Calculated properties

Within r2SCAN meta-GGA, SrNp2F11 [No. 72] is found to have a Js of 0.12 T and a degree of spin polarisation at the Fermi energy of 48 %.

Y2BiOsO8 [No. 65] was studied in r2SCAN meta-GGA, where its Js equals 0.056 T and its degree of spin polarisation at the Fermi energy equals 79 %.

Nb3MnGa2C2 [No. 156] was studied in r2SCAN meta-GGA, where its Js equals 0.31 T and its degree of spin polarisation at the Fermi energy equals -23 %.

Within r2SCAN meta-GGA, ZrTiCu4 [P4/mmm] is found to have a Js of 0.038 T and a degree of spin polarisation at the Fermi energy of 15 %.

MoNi9Sn2 [No. 123] was studied in r2SCAN meta-GGA, where its Js equals 0.063 T and its degree of spin polarisation at the Fermi energy equals 35 %.

Fe17Ni12 [No. 217] was studied in r2SCAN meta-GGA, where its Js equals 2.02 T and its degree of spin polarisation at the Fermi energy equals -63 %.

Within r2SCAN meta-GGA, Na3CoCr3S8 [No. 166] is found to have a Js of 0.34 T and a degree of spin polarisation at the Fermi energy of 96 %.

Within r2SCAN meta-GGA, Ca3Ti8S16 [No. 12] is found to have a Js of 0.12 T and a degree of spin polarisation at the Fermi energy of 95 %.

Within r2SCAN+rVV10, LaMn4Se8 [R-3m] is found to have a Js of 0.53 T and a degree of spin polarisation at the Fermi energy of 100 %.

K2NbI8 [C2/m] was studied in r2SCAN+rVV10, where its Js equals 0.004 T and its degree of spin polarisation at the Fermi energy equals 77 %.

SrEu(OH)2I2 [No. 8] was studied in r2SCAN meta-GGA, where its Js equals 0.43 T.

Within r2SCAN+rVV10, Ag2MgSbS4 [No. 82] is found to have a Js of 0.053 T and a degree of spin polarisation at the Fermi energy of 33 %.

La2GaSn [No. 38] was studied in r2SCAN meta-GGA, where its Js equals 0.098 T and its degree of spin polarisation at the Fermi energy equals 27 %.

Within r2SCAN meta-GGA, Ba3Sc2PuO9 [No. 164] is found to have a Js of 0.11 T.

Within r2SCAN meta-GGA, Zr2V3Fe [R-3m] is found to have a Js of 0.13 T and a degree of spin polarisation at the Fermi energy of -35 %.

Within r2SCAN meta-GGA, Fe2CoSi [Immm] is found to have a Js of 1.64 T and a degree of spin polarisation at the Fermi energy of -18 %. In experiments on Fe2CoSi (F-43m), the saturation moment per atom is 1.3 μB (polycrystal, 1.8 K, SQUID magnetometry).

AcNpO4 [No. 15] was studied in r2SCAN meta-GGA, where its Js equals 0.25 T.

Sr2RhTiO6 [No. 12] was studied in r2SCAN meta-GGA, where its Js equals 0.098 T and its degree of spin polarisation at the Fermi energy equals -98 %.

Ba4PdGa [No. 15] was studied in r2SCAN meta-GGA, where its Js equals 0.035 T and its degree of spin polarisation at the Fermi energy equals 33 %.

Within r2SCAN meta-GGA, NpZn3P3 [No. 194] is found to have a Js of 0.34 T and a degree of spin polarisation at the Fermi energy of 100 %.

Sc2Zr [No. 155] was studied in r2SCAN meta-GGA, where its Js equals 0.069 T and its degree of spin polarisation at the Fermi energy equals 28 %.

Zr2CuGe [No. 11] was studied in r2SCAN meta-GGA, where its Js equals 0.057 T and its degree of spin polarisation at the Fermi energy equals -6 %.

Within r2SCAN meta-GGA, Sr2CaSbO6 [No. 14] is found to have a Js of 0.081 T and a degree of spin polarisation at the Fermi energy of -100 %.

Y6AgAl2 [No. 71] was studied in r2SCAN meta-GGA, where its Js equals 0.038 T and its degree of spin polarisation at the Fermi energy equals 8 %.

Cu2CrCl6 [No. 2] was studied in r2SCAN+U+rVV10, where its Js equals 0.13 T and its degree of spin polarisation at the Fermi energy equals 100 %.

LiUNpSe4 [No. 74] was studied in r2SCAN+rVV10, where its Js equals 0.34 T and its degree of spin polarisation at the Fermi energy equals 100 %.

RbNa2CrH6 [No. 58] was studied in r2SCAN meta-GGA, where its Js equals 0.26 T.

Within r2SCAN meta-GGA, ScHfZnIn [No. 99] is found to have a Js of 0.034 T and a degree of spin polarisation at the Fermi energy of 12 %.

NiO [Fm-3m] was studied in r2SCAN+U, where its Js equals 0.00 T and its energy change from FM to the most stable non-FM ordering equals -109.6 meV per magnetic atom.

Within r2SCAN meta-GGA, TiNiGe2 [P4/nmm] is found to have a Js of 0.12 T and a degree of spin polarisation at the Fermi energy of 17 %.

Ba2ScO4 [I4/mmm] was studied in r2SCAN meta-GGA, where its Js equals 0.10 T and its degree of spin polarisation at the Fermi energy equals -100 %.

Within r2SCAN+U, Na2MgMn2O6 [No. 148] is found to have a Js of 0.58 T.